Computed values

| formula | space group | case | theory | remark | result | measured |
|---|---|---|---|---|---|---|
| Ta4Nb4V | I4/mmm | - | r²SCAN | - | shear modulus 50.1 GPa; Young's modulus 138 GPa; Poisson ratio 0.37; density 12 g/cm³; hydrostatic bulk modulus 179 GPa; universal anisotropy index 0.05 | - |
| monoclinic Tl2Cu2SeS3 | #5 | - | r²SCAN | - | colour CIELAB (L*) 62; colour CIELAB (a*) 2; colour CIELAB (b*) 10; colour CIELAB (C*) 10 | - |
| rhombohedral Ti3CrN4 | #166 | - | GGA-PBEsol | - | magnetic moment 0.25 μB/atom | - |
| monoclinic SiH2Cl6 | #15 | - | r2SCAN+rVV10 | - | energy above hull 8 meV/atom; cohesive energy 3.04 eV/atom; density 1.91 g/cm³ | - |
| tetragonal ScPt2Ni | #123 | - | SevenNet-l3i5 (machine-learned potential) | - | elastic constant C44 76.66 GPa; Poisson's ratio (Hill average) 0.339; longitudinal speed of sound in a polycrystal 4.554 km/s; transverse speed of sound in a polycrystal 2.246 km/s; elastic Debye temperature 303.5 K | - |
| monoclinic C7H4Cl2O | #4 | biaxially strained by +1.5% in the (001) plane | HSE06+D3 | - | volume 13.1 Å³/atom | unstrained C7H4Cl2O (P21): volume 12.56 Å³/atom (120 K, diffraction) |
| rhombohedral ordered Mg0.5Cd0.5S | #160 | - | r²SCAN | - | bulk modulus 60 GPa | - |
| rhombohedral AuIrS2 | #166 | - | GGA-PBEsol | - | hole mass (harmonic mean over directions) 0.587 m_e; shear modulus (Hill average) 38.83 GPa; Young's modulus (Hill average) 106.3 GPa; elastic constant C11 176.1 GPa; elastic constant C12 78.29 GPa | - |
| hexagonal Pu3Cl3F5 | #189 | - | r2SCAN+U | - | mean Bader charge (Pu) 2.10 e; mean Bader charge (Cl) -0.75 e; mean Bader charge (F) -0.81 e | - |
| amorphous Ti0.74Ta0.19Ba0.07Ox | - | - | r2SCAN+rVV10 | a learned potential made the glass | density 5.02 g/cm³ | - |
| triclinic C18H4I4N4S4 | #2 | at p = 6 GPa | HSE | - | calculated smallest direct gap 1.790 eV | - |
| rhombohedral ordered Cd0.5Zn0.5Te | #160 | aluminum-on-zinc substitution (Al_Zn), at the allowed chemical potentials that minimize its formation energy | r2SCAN+rVV10 with HSE06 band edges | - | formation energy with Fermi level at valence band top (charge +1) -0.75 eV; formation energy with Fermi level at valence band top (charge 0) 0.92 eV; formation energy with Fermi level at valence band top (charge -1) 3.15 eV | - |
| MnVSbO6 | Pbcn | - | r2SCAN+U | - | quadrupole coupling size (V) 5.65 MHz; highest NQR line (V) 1.21 MHz; field gradient Vzz (Sb) -4.06 ×10²¹ V/m²; field gradient's asymmetry (Sb) 0.60; quadrupole coupling size (Sb) 53.4 MHz; highest NQR line (Sb) 15.1 MHz | - |
| monoclinic Pb5Se2I6 | #12 | - | SCAN | doubtful: it includes the strain energy of another functional's geometry | formation energy -0.76 eV/atom | - |
| La2RuPd3Ge4 | P-4m2 | (100) surface, ending in LaRuPdGe2 over LaPd2Ge2 | r²SCAN | - | work function 3.94 eV | - |
| rhombohedral RbIF6 | #166 | - | r2SCAN0 | - | calculated band gap 6.20 eV | - |
| trigonal CoNiW2P4 | #164 | at p = 1.5 GPa | r²SCAN | - | volume 13.1 Å³/atom | - |
| tetragonal GdFe4Al8(100) surface | #139 | top layer GdAl4, then Al | r²SCAN | - | work function 4.17 eV | - |
| tetragonal Sr4PbSe5(100) surface | #87 | 4.9 Å thick film | GGA-PBEsol | - | surface energy 0.55 J/m2 | - |
| Al2S3 | R-3c | - | HSE | - | magnetic moment 0.00 μB/atom | - |
| Ba2TiSnSe6 | Fm-3m | - | GGA-PBEsol | without LO-TO splitting | highest zone-center phonon 232 cm-1 | - |
| periclase (magnesium oxide) | - | boron–scandium defect pair (B_Mg–Sc_Mg) | HSE | B_Mg–Sc_Mg(-2) has rearranged away from the named sites; some electrons of B_Mg(-2) may be the host's own | binding energy (positive if they attract) (Fermi level at the conduction band's bottom) 1.52 eV | - |
| rhombohedral Sc3Ni8Rh | #160 | - | r²SCAN | - | formation energy -0.42 eV/atom | - |
| monoclinic PaNpZr2N4 | #10 | - | r²SCAN | - | sizes of spin moments (with spin-orbit coupling, Np) 2.72 μB | - |